In the lab, unstrained CdS (P63mc) shows a band gap of 2.5 eV (298 K). We ran AM05 on wurtzite CdS [P63mc] (-2% uniaxial strain along [0001]) and found that its theoretical lowest direct bandgap is 1.215 eV.

We ran GLLB-SC on AgBr<sub>6</sub>Ca<sub>2</sub>Li [R3, no. 146] (+1.5% [1-100] uniaxial strain) and found that its theoretical lowest direct bandgap is 5.673 eV.

We ran HSE06 on a BaCsH<sub>6</sub>Ir(110) slab [F-43m, no. 216] (thickness t = 11.7 Å) and found that its theoretical lowest direct bandgap is 3.820 eV.

We ran DD-r²SCANH on RbMgCl<sub>3</sub> (rubidium magnesium chloride) [Pm-3m, no. 221] (ε<sub>biax</sub> = +1% in the (110) plane, all other strains zero) and found that its theoretical lowest direct bandgap is 8.174 eV.

In experiments on Ar (Fm-3m), the band gap is 14.2 eV (exciton series limit in absorption and reflection). We ran HSE06+D3 on hexagonal close-packed argon and found that its theoretical lowest direct bandgap is 10.20 eV.

We ran B1WC on BaSr2CaTe4 [P2/m] and found that its theoretical lowest direct bandgap is 2.314 eV.

We ran SCAN+rVV10 on the (11-20) surface of CsYbS2 [R-3m] (4.0 Å film) (remark: 4f levels left out) and found that its theoretical lowest direct bandgap is 3.357 eV.

We ran HSE06 on ZnSeO<sub>4</sub> (zinc selenate) [I4<sub>1</sub>/a, no. 88] and found that its theoretical lowest direct bandgap is 4.528 eV.

When Ba2SH2 [P-3m1] is calculated with HSE06, the theoretical lowest direct bandgap is 3.432 eV.

When Sr2BeN2 [I4/mmm] is calculated with DD-RSH-CAM, the theoretical lowest direct bandgap is 2.358 eV.

When ZrSi5N8 [I-4] is calculated with DD-RSH-CAM, the theoretical lowest direct bandgap is 5.219 eV.

Measurements on unstrained MgSe (zincblende, F-43m) find a band gap of 4.0 eV. We ran HSE06 on zinc-blende MgSe [F-43m] (+2.4% biaxial strain in the (001) plane) and found that its theoretical lowest direct bandgap is 3.474 eV.

When BaMoO4 (I41/a) is measured, the band gap is 4.43 eV (Urbach fit of absorption edge). We ran WC on scheelite-type barium molybdate [I4<sub>1</sub>/a, no. 88] and found that its theoretical lowest direct bandgap is 3.975 eV.

In the lab, In0.5Al0.5N (alloy, wurtzite, P63mc) shows an optical gap of 2.56 eV (film, sputtered on sapphire, degenerate n-type 10^20-10^21 cm-3, Burstein-Moss shifted). When ordered In<sub>0.5</sub>Al<sub>0.5</sub>N [R-3m, no. 166] is calculated with DSH, the theoretical lowest direct bandgap is 3.613 eV.

When ordered Ge<sub>0.25</sub>Si<sub>0.75</sub> [R3m, no. 160] ((0001) biaxial strain, ε = +1.6%) is calculated with HSE06, the theoretical lowest direct bandgap is 1.439 eV.

When SnGe3Si6 [I-4m2] (-2% uniaxial strain along [110]) is calculated with GFN1-xTB (tight binding) (remark: doubtful: the gap is so narrow that the bands may be crossed or inverted), the theoretical lowest direct bandgap is 0.084 eV.